Computed values

double perovskite La2NiPtO6 was studied in HSE12s, where its largest spin moment on one atom equals 1.783 μB.

Within DFT-PBEsol, CdNiO2 (Pmmm) is found to have a largest spin moment on one atom of 1.397 μB.

Ba2LaRuO6 (P-1) (-0.5% equibiaxial strain in (100)) was studied in TPSSh (remark: not the ground state), where its largest spin moment on one atom equals 2.065 μB. In experiments on unstrained Ba2LaRuO6 (P-1), the ordered moment is 1.96 μB (powder, for Ru, neutron diffraction).

PdFeCl4 (I-4) (parallel magnetic moments) was studied in rMS-RPBEl, where its largest spin moment on one atom equals 3.505 μB.